Uranium has an atomic electron affinity of 0.31 eV.